First-principles data

Crystal, Space group, Case, measured, Functional, V/N [A^3/atom]
trigonal Al₂C₂Cr₃Ti, P3m1, uniaxial [112̄0] strain of +2%, -, MACE-MPA-0 (machine-learned potential), 11.8
hexagonal AlCu, P6₃/mmc, -, AlCu (C2/m): volume 14.03 Å³/atom (diffraction), DFT-r2SCAN, 13.3